## IrAu8 in I4/mmm, no. 139
r2SCAN+SOC results
computed band-gap energy: 0.00 eV

## orthorhombic LaScO3 in Pnma, no. 62
r2SCANh results
computed minimum vertical gap between the valence and conduction bands: 5.51 eV
volumetric mass density: 5.81 g cm⁻³
energy above the convex hull of competing phases: -65 meV per atom
experiment: band gap = 6.0 eV (onset of optical conductivity), density = 5.786 g/cm³ (perovskite, from unit-cell volume)

## Ti2MnFe in Fm-3m, no. 225, (110) slab, 8.3 Å thick film
BEEF-vdW results
remark: doubtful
DOS within ~0.2 eV of EF: 1.038 states/eV per atom
spin polarisation near the Fermi level: -42.63 %
largest on-site spin moment: 2.623 Bohr magnetons

## Mg5Pd2Ga5 in C2/m, no. 12
r2SCAN results
CIE 1976 lightness: 86
CIELAB a*: 1
b* value: -1
chroma in the CIE L*a*b* colour space: 1

## PrCuSi in P63/mmc
r2SCAN results
elastic modulus c11: 179 GPa
elastic modulus c12: 47.5 GPa
elastic modulus c13: 68.9 GPa
elastic modulus c33: 114 GPa
elastic modulus c44: 53.4 GPa

## Bi2WO6 in Cmc21, no. 36
r2SCAN results
bismuth 6s occupation number per atom: 1.8
band center ε_6s − E_VBM of occupied Bi states: -7.86 eV
bismuth 6p occupation number per atom: 1.3
band center ε_6p − E_VBM of occupied Bi states: -3.17 eV
tungsten 5d occupation number per atom: 3.1
band center ε_5d − E_VBM of occupied W states: -4.35 eV

## Zr2CN in Pmmn, no. 59
r2SCAN results
electron-phonon coupling constant λ: 0.397
electron mean free path at room temperature: 10.33 nm

## CrAu6Ga in Fmmm, no. 69
r2SCAN results
avg. Bader charge (Cr): 1.02 e
avg. Bader charge (Au): -0.29 e
avg. Bader charge (Ga): 0.70 e

## LaNiGeSi in Cmcm, no. 63
r2SCAN results
avg. Bader charge (La): 1.49 e
avg. Bader charge (Ni): -0.69 e
avg. Bader charge (Ge): -0.76 e
avg. Bader charge (Si): -0.04 e

## CrVO4 in P21, no. 4
r2SCAN + spin-orbit coupling results
m_orb(Cr) for M ∥ [−0.42 0 1]: -0.026 Bohr magnetons
m_orb(V) for M ∥ [−0.42 0 1]: -0.004 Bohr magnetons
orbital magnetic moment of chromium with spins along the b axis: -0.026 Bohr magnetons
orbital magnetic moment of vanadium with spins along the b axis: -0.003 Bohr magnetons

## AlB5N5P in P-6m2, no. 187
r2SCAN+rVV10 results
ΔHf: 0.93 eV/atom

## stannite Cu2ZnSnSe4
vdW-DF3-opt2 results
computed band-gap energy: 0.00 eV
experiment: Cu2ZnSnSe4 (tetragonal (kesterite or stannite), I-4): band gap = 0.93 eV (300 K, spectroscopic ellipsometry)

## Hg(AsF6)Br in P1, no. 1
r2SCAN+rVV10 shifted to the HSE06 gap results
refractive index at 589 nm in a direction 29° from the b axis: 1.60
n (λ = 589 nm, E at 24° to c): 1.68
refractive index at 589 nm for light polarized along a: 2.15

## AgAlTeSe in I212121, no. 24, point defect V_{Ag}
r2SCAN+rVV10 with HSE06 band edges results
acceptor ionization energy (0/-): 0.10 eV
(0/-) thermodynamic transition level below the conduction band edge: 1.97 eV

## InAsO4·H2O in P-1, no. 2
r2SCAN results
abs(CQ) for As: 32.6 MHz
highest-frequency As NQR line: 17.6 MHz

## Pd13Si2 in P-1
r2SCAN results
remark: metallic, and in good metals electrons carry most of the heat
bulk modulus divided by modulus of rigidity: 4.45
longitudinal sound velocity: 4.41 km s⁻¹
transverse elastic wave velocity vt: 1.83 km s⁻¹
average elastic wave velocity vm: 2.08 km s⁻¹
Debye temperature TD: 252 K
minimum lattice thermal conductivity κ_min: 0.75 W/m·K

## InSbO4 in P2/c, no. 13
r2SCAN results
ΔHf: -1.71 eV/atom

## RhPd7 in Fm-3m, no. 225
r2SCAN results
B: 184 GPa

## Al4SiO8 in C2/m, no. 12, point defect Co_{Al}, Wyckoff position 4i (0.24, 0, 0.64)
r2SCAN with HSE06 band edges results
unpaired-spin count for q = +1: 1
unpaired-spin count for q = 0: 0.00
unpaired-spin count for q = -1: 3
unpaired-spin count for q = -2: 2

## FeSi-type PtAl, (111)-plane biaxial strain: -1.6%
CHGNet 0.3.0 (machine-learned potential) results
lowest ω_opt(Γ) (< 0 if imaginary): 52.30 1/cm

## C15 TiFe2
r2SCAN results
CIE 1976 lightness: 83
CIELAB a*: -1
b* value: 10
chroma in the CIE L*a*b* colour space: 10

## LaZrN2 in R-3m, no. 166
r2SCAN results
volume per atom: 14.6 Å^3/atom

## Ag2GaBS4 in I-4, no. 82, calculated at 300 K
r2SCAN results
50% thermal conductivity accumulation frequency at 100 nm grain size: 43 1/cm
90% thermal conductivity accumulation frequency at 100 nm grain size: 175 1/cm

## NbSe2Cl2 in P-1, no. 2, point defect Hf_{Nb}
r2SCAN+rVV10, against HSE06's band edges results
position of the defect's donor level below E_CBM: 1.58 eV
acceptor ionization energy ΔEA from the valence band edge: 1.58 eV
deepest defect transition level, from the nearer of the VBM and CBM: 0.29 eV

## Rb2Pb2Se3 in C2/c, no. 15
HSE06 results
computed band-gap energy: 1.41 eV

## YNi3Rh2 in Cmmm
r2SCAN results
hyperbolic bandwidth: 0.00 eV
absorptive part ε2 of the interband dielectric function averaged from 800 to 2500 nm: 58

## MgMnBi2S4Cl2 in C2/m, no. 12
N12-SX results
remark: not the ground state
net magnetic moment μ: 0.50 μB per atom

## rhombohedral pyrochlore La3Zn2Sb3O14
r2SCAN results
computed direct band gap with SOC: 2.95 eV

## Ca2(C2O4)Cl2·2H2O in C2/m, no. 12
r2SCAN results
u_rms(Ca) along a at 298 K: 0.087 angstrom
Ca rms displacement from equilibrium along b, ⟨u_b²⟩^(1/2), at 298 K: 0.094 angstrom
u_rms of Ca along c at 298 K: 0.100 angstrom
u_rms(H) along a at 298 K: 0.167 angstrom
H rms displacement from equilibrium along b, ⟨u_b²⟩^(1/2), at 298 K: 0.169 angstrom
u_rms of H along c at 298 K: 0.183 angstrom

## CaLaCrSnO6 in Pc
r2SCAN+U results
density-of-states mass of conduction electrons: 1.1 m_e
conduction band effective density of states Nc at room temperature: 3e+19 cm^-3
energy difference from the first conduction band to the next with the same spin: 0.00 eV
absolute energy difference between the majority- and minority-spin conduction band edges: 0.64 eV
hole effective mass: 3.1 m_e
hole DOS mass mdh: 3.1 m_e

## Ca2Mn(AsO4)2·2H2O in P21/c, no. 14
r2SCAN+U results
elastic modulus c11: 140 GPa
elastic modulus c12: 60.1 GPa
elastic modulus c13: 61.7 GPa
elastic modulus c22: 135 GPa
elastic modulus c23: 33.9 GPa
elastic modulus c33: 117 GPa

## a-O-Si-N (36.4 at.% Si and 18.2 at.% N, balance O), point defect Fe_{Si}, site-to-site average
HSE06 results
remark: this method failed its lab check in oxides; a learned potential made the glass; HSE06 spreads holes too much in silica
acceptor ionization energy (0/-): 0.97 eV
(0/-) thermodynamic transition level below the conduction band edge: 4.48 eV
(-/2-) thermodynamic transition level above the valence band edge: 4.33 eV
(-/2-) thermodynamic transition level below the conduction band edge: 1.12 eV